DFT results

We ran r²SCAN+rVV10 shifted to the HSE06 gap on CdKNaTe2 [I-4m2] and found that its refractive index at long wavelengths is 2.44, its electronic permittivity is 5.93, its refractive index at 589 nm is 2.79, its birefringence at long wavelengths is 0.128, its birefringence at 589 nm is 0.213 and its onset of direct absorption at 1 per μm is 1.86 eV.

When Cl6CsMnY [P312] is calculated with r²SCAN+U+rVV10, the field gradient Vzz (Cs) is -5.28 ×10²¹ V/m², the field gradient's asymmetry (Cs) is 0.00, the quadrupole coupling size (Cs) is 0.438 MHz, the highest NQR line (Cs) is 0.094 MHz, the field gradient Vzz (Y) is 0.51 ×10²¹ V/m² and the field gradient's asymmetry (Y) is 0.00.

When SrMgIn2 [Pnma] is calculated with r2SCAN, the width of hyperbolic range is 0.00 eV and the mean interband ε2 from 800 to 2500 nm is 36.

When the (101) face of CuP2Sm [I4/mmm] (half a plane of P termination above P and Cu) is calculated with r2SCAN, the outer atoms move out from slab middle (P) is -0.32 Å.

When RhSbSe [Pmn21] is calculated with r2SCAN, the mean Bader charge (Rh) is -0.19 e, the mean Bader charge (Sb) is 0.65 e and the mean Bader charge (Se) is -0.46 e.

When Ag2Si2Sr [I4/mmm] (+1% (001) biaxial strain) is calculated with PET-OMAD-S (machine-learned potential), the volume is 19.8 Å³/atom. Experiment gives unstrained Ag2Si2Sr (I4/mmm) a volume of 20.11 Å³/atom (diffraction).

We ran LMBJ on In2Li2S6Si [Cc] and found that its calculated band gap is 3.44 eV. In experiments on In2Li2S6Si (Cc), the band gap is 3.61 eV (powder).

When Cs2Ag3Bi2 [R-3m] is calculated with r2SCAN (remark: the magnetic order is undecided), the largest atomic moment is 0.14 μB, the magnetisation is 0.04 T and the size of the spin polarisation at Fermi level is 100 %.

When Ru migration by the interstitial mechanism in SiC [P63mc] (4H, charge +2) is calculated with r2SCAN, the migration barrier (within the (0 0 1) plane) is 3.26 eV and the upper bound on the migration barrier (in all three dimensions) is 4.07 eV.

We ran r²SCAN with HSE06 band edges on an oxygen vacancy (V_O) in NdO6Sr2Ta [P21/c] (atomic position 4e: 0.18, 0.04, 0.27) (remark: further charges may be stable) and found that its zero phonon line (hole capture at charge +1) is 3.52 eV, its relaxation energy (hole capture at charge +1) is 1.10 eV, its mean phonon energy (hole capture at charge +1) is 50 meV, its lower bound on the Huang Rhys factor (hole capture at charge +1) is 22.1, its classical barrier to nonradiative capture (hole capture at charge +1) is 1.33 eV and its emission peak if radiative (hole capture at charge +1) is 2.42 eV.

When NaO2Sb [C2/c] is calculated with HSE06 (remark: doubtful: it relaxed to a cell whose proportions differ from the given one's by over 8%), the formation energy is -1.52 eV/atom.

When O8Sr3V2 [R-3] (without spin polarization) is calculated with r²SCAN+rVV10, the density is 4.53 g/cm³ and the cohesive energy is 6.14 eV/atom.

We ran PBEsol on AsF6Li [C2/m] and found that its lowest optical phonon at the zone centre (negative if imaginary) is -41.51 cm⁻¹, its mean electronic relative permittivity is 1.983 and its long-wavelength refractive index (mean over directions) is 1.408.

We ran r2SCAN on CuSiSm [P63/mmc] and found that its absorption of a small sphere in water (400 to 700 nm) is 21 μm²/μm³ and its absorption of a small sphere in water (700 to 1350 nm) is 5.5 μm²/μm³.

When CSc4Se2 [Cmmm] is calculated with r2SCAN, the elastic constant (C44) is 46.9 GPa, the elastic constant (C55) is 71.4 GPa and the elastic constant (C66) is 46.7 GPa.

We ran r2SCAN on B5N2As3 [R3m] and found that its lowest optical phonon at the zone centre (negative if imaginary) is 94.53 cm⁻¹.

We ran r2SCAN on BaCa3Sn2Sb4 [C2] and found that its calculated band gap is 0.00 eV.

We ran r²SCAN+D3(BJ) on O2Si [P-3m1] and found that its density is 3.573 g/cm³, its mean distance to the nearest neighbour is 1.787 Å, its lattice constant a is 2.673 Å, its lattice constant c is 4.512 Å and its mean distance from the O site to its 3 nearest neighbours is 1.787 Å. Experiment gives O2Si (hexagonal quartz-like) a density of 2.65 g/cm³.

When GeMgNiO4 [Imma] is calculated with r²SCAN+U, the gap slope with pressure is 20.6 meV/GPa, the calculated gap slope with log volume is -3.65 eV, the calculated least direct gap slope with log volume is -3.65 eV, the log moment slope with log volume is 0.00 and the hydrostatic bulk modulus is 177 GPa.

We ran r²SCAN+rVV10 on Br5IRb2Sn [I4mm] and found that its mean Bader charge (Rb) is 0.87 e, its mean Bader charge (Sn) is 1.72 e, its mean Bader charge (I) is -0.48 e and its mean Bader charge (Br) is -0.60 e.

When Bi4Ge3O12 [I-43d] is calculated with r²SCANh, the calculated band gap is 4.96 eV. In the lab, it shows a band gap of 4.1 eV (eulytite, 298 K, approximate value).

When the (001) face of orthorhombic CuNb2O6 (O termination above O and O, from the bulk band edges) is calculated with HSE06, the surface ionization energy is 8.12 eV.

When a cadmium vacancy (V_Cd) in ordered Hg0.75Cd0.25S [I-42m] is calculated with HSE06 (remark: further charges may be stable), the transition level above valence band (+4/0) is 0.59 eV, the transition level below conduction band (+4/0) is 0.23 eV, the transition level above valence band (0/-2) is 0.79 eV and the transition level below conduction band (0/-2) is 0.03 eV.

We ran r2SCAN on Al2BaO6Te [C2/c] (T/K = 300) and found that its lattice thermal conductivity is 3.7 W/(m K), its isotopically pure lattice thermal conductivity is 3.7 W/(m K), its lattice thermal conductivity in 100 nm grains is 2.8 W/(m K), its lattice thermal diffusivity is 1.8 mm²/s, its isochoric heat capacity is 2.05 MJ/(m³ K) and its heat capacity weighted anharmonic linewidth percent of frequency is 2.0.